Calculated properties

| crystal | symmetry | theory | convex hull distance ΔE_hull [meV atom⁻¹] | atomisation energy per atom [eV atom⁻¹] | N(EF) [per eV per atom] | band value of the electronic specific heat coefficient [mJ/(mol K²)] | volumetric mass density [g/cm³] | formation enthalpy with spin-orbit coupling [eV atom⁻¹] | experimental value |
|---|---|---|---|---|---|---|---|---|---|
| NiAs-type TiSb | P63/mmc | DFT (r2SCAN) | 0.0 | 4.18 | 0.77 | 3.64 | 6.39 | -0.567 | formation enthalpy = -0.6561 eV/atom (powder, 298 K, high-temperature direct synthesis calorimetry) |